Formula	Space group	System	Functional	Remark	Result	measured
YCoB2	Pnma	-	r²SCAN	-	rms displacement at 298 K (B, a) 0.069 Å; rms displacement at 298 K (B, b) 0.062 Å; rms displacement at 298 K (B, c) 0.072 Å	-
ScSbSeTe2	C2/m	-	r2SCAN+D3(BJ)	-	volume 30.0 Å³ per atom	-
tetragonal CrNi15Al4	P4/mmm	-	r²SCAN	-	elastic constant (C11) 281 GPa; elastic constant (C12) 163 GPa; elastic constant (C13) 162 GPa; elastic constant (C33) 280 GPa; elastic constant (C44) 150 GPa; elastic constant (C66) 149 GPa	-
kotulskite (PdTe)	-	ε_[1-100] = -1.2%, uniaxial	GGA-PBEsol	-	density of states within about 0.2 eV of the Fermi level 0.505 states/eV per atom; mean Fermi velocity 5.882 10⁵ m/s; energy relative to the unstrained cell 0.630 meV/atom; uniaxial stress, positive in tension -0.781 GPa	-
hexagonal TiFeSi	P-62m	-	r²SCAN	-	net moment 0.00 μB per atom	-
monoclinic RbSc5Se8	C2/m	-	r2SCAN+rVV10	-	distance to the next valence band 0.00 eV	-
cubic TmCu3Ni4O12	Im-3	-	PBEsol+DMFT at 600 K	4f levels left out	magnetic ions' share of the states at the poorer edge of the gap by DMFT, taken as 0 if there is no gap or a wide band sets it 0.00 %	-
orthorhombic PtZn2	Cmcm	-	r²SCAN	-	unscreened plasma energy of free electrons 6.45 eV; least unscreened plasma energy over polarisations 5.67 eV; lowest plasmon 15.46 eV; plasmonic quality −ε1/ε2 at 633 nm 0.74; sunlight absorbed by an opaque piece 33 %; daylight through a 10 nm film 35 %	-
triclinic Y2V2O7(01-1) slab	P-1	O-terminated, with 2 V beneath, from the bulk band edges	r2SCAN+U	-	surface ionization energy 5.43 eV	-
LuP5O14	C2/c	-	HSE	-	calculated band gap 7.47 eV	-
triclinic C14H8Mn2MoN12	P-1	-	r2SCAN+rVV10	-	energy above hull 297 meV/atom; cohesive energy 5.27 eV/atom; density 1.91 g/cm³	-
monoclinic Zr3Pd4As4	Pm	negative charge carriers (e⁻)	r2SCAN + spin-orbit coupling	The undoped crystal's own electrons and holes change the coefficient by 10 μV/K or more up to 10²¹ per cm³ at 300 K, up to 10²¹ at 600 K and up to 10²¹ at 900 K, and the second set's often at heavier doping and lower temperature too. Those values, of which some even have their sign reversed, hang on the overlap, and on giving electrons and holes the same relaxation time. r2SCAN can close a real gap. HSE06 gives these bands no gap	Seebeck coefficient at 600 K (doping 1e+18 per cm³) 2 μV/K; Seebeck coefficient at 600 K (doping 1e+19 per cm³) 1 μV/K; Seebeck coefficient at 600 K (doping 1e+20 per cm³) -3 μV/K; Seebeck coefficient at 600 K (doping 1e+21 per cm³) -29 μV/K	-
tetragonal GdCuMnGe2	I-4m2	-	r²SCAN	-	density of states within about 0.2 eV of the Fermi level 0.390 states/eV per atom; spin polarisation near the Fermi level -38.94 %; largest spin moment on one atom 7.183 μB	-
a-Al2O3-HfO2 (molar ratio 33.3:66.7)	-	-	r2SCAN+rVV10	a learned potential made the glass	density 6.90 g/cm³	-
tetragonal ordered Mg1.5Cd0.5SnS3	P4mm	-	HSEsol	-	calculated smallest direct gap 1.312 eV	-
orthorhombic Pt2NiAl	Cmmm	-	r²SCAN	-	sizes of spin moments (with spin-orbit coupling, Ni) 0.64 μB; net spin moment (with spin-orbit coupling) 0.76 μB per formula unit	-
cubic EuTiO3	Pm-3m	-	revPBE	-	bulk modulus 166 GPa	bulk modulus = 180.9 GPa (cubic perovskite, powder, 300 K, high-pressure x-ray diffraction)
triclinic Gd4CoI5	P-1	-	r2SCAN+rVV10	-	states at Fermi level with spin-orbit coupling 0.13 per eV per atom	-
a-ZnO-SnO2 (39 mol% SnO2, balance ZnO)	-	-	r2SCAN with HSE06's shift	a learned potential made the glass	refractive index at 633 nm 2.073	-
orthorhombic Ag2HgSI2	Cmc21	mobile holes (h⁺)	r2SCAN + spin-orbit coupling	-	Seebeck coefficient at 900 K (doping 1e+18 per cm³) 733 μV/K; Seebeck coefficient at 900 K (doping 1e+19 per cm³) 535 μV/K; Seebeck coefficient at 900 K (doping 1e+20 per cm³) 339 μV/K; Seebeck coefficient at 900 K (doping 1e+21 per cm³) 157 μV/K	-
tetragonal ordered CdS0.25Se0.25Te0.5	P-42m	+4.5% [001]/[100] shear strain	HSE	-	calculated band gap 1.27 eV	-
monoclinic C4H8Cd3N6O10S2	P21/c	-	r2SCAN+rVV10	-	electrons per atom (filled shells, N 2p) 3.6; band centre from the valence band top (filled shells, N 2p) -3.70 eV; electrons per atom (filled shells, H 1s) 0.5; band centre from the valence band top (filled shells, H 1s) -6.25 eV; electrons per atom (filled shells, S 3p) 1.2; band centre from the valence band top (filled shells, S 3p) -5.90 eV	-
trigonal CsTlSnBr6	P312	-	r2SCAN+rVV10	-	field gradient Vzz (Cs) -0.196 ×10²¹ V/m²; field gradient's asymmetry (Cs) 0.00; quadrupole coupling size (Cs) 0.016 MHz; highest NQR line (Cs) 0.003 MHz; field gradient Vzz (Tl) 7.07 ×10²¹ V/m²; field gradient's asymmetry (Tl) 0.00	-
rhombohedral Rh2ZnB	R3m	-	r²SCAN	-	interband ε2 (0.5 eV) 26; interband ε2 (0.75 eV) 17; interband ε2 (1 eV) 16; interband ε2 (1.25 eV) 16; interband ε2 (1.5 eV) 14; interband ε2 (2 eV) 11	-
Fe3PtNi12	Pmmm	neutral Ni-on-Fe antisite (site 1 of 2), 32-atom cell, from the pure elements	GGA-PBEsol	-	defect formation energy 0.31 eV	-
monoclinic Ca2(C2O4)Cl2·2H2O(110) slab	C2/m	Ca-terminated, with OH beneath, from the bulk band edges	r²SCAN	-	surface electron affinity 2.52 eV	-
cubic Mg3Pt4B3	I-43d	-	r²SCAN	-	states at Fermi level with spin-orbit coupling 0.13 per eV per atom; cohesive energy with spin-orbit coupling 4.98 eV/atom	-
trigonal TbDyO2Se	P3m1	-	r²SCAN	4f levels left out	energy above hull 0.0 meV/atom; density 8.28 g/cm³	-
cubic TaNi2Pb	Fm-3m	-	LDA	without LO-TO splitting	top optical phonon 161 cm⁻¹	-
orthorhombic ordered Ba0.625Sr0.25Ca0.125	Pmc21	-	r²SCAN	-	electrons per atom (filled shells, Ba 5p) 6.0; band centre from the Fermi level (filled shells, Ba 5p) -14.67 eV	-
rhombohedral Zr2GaC	R-3m	-	r²SCAN	-	root mean square Fermi speed 0.62 ×10⁶ m/s; coupling weighted logarithmic mean phonon energy 16 meV; coupling weighted root mean square phonon energy 29 meV; lambda times mean square phonon energy 300 meV²; phonon energy below which half of lambda lies 17 meV; highest phonon energy 72 meV	-
trigonal In4Bi	P-3m1	ε_[1-100] = -0.8%, uniaxial	r²SCAN	without LO-TO splitting	top optical phonon 112 cm⁻¹	-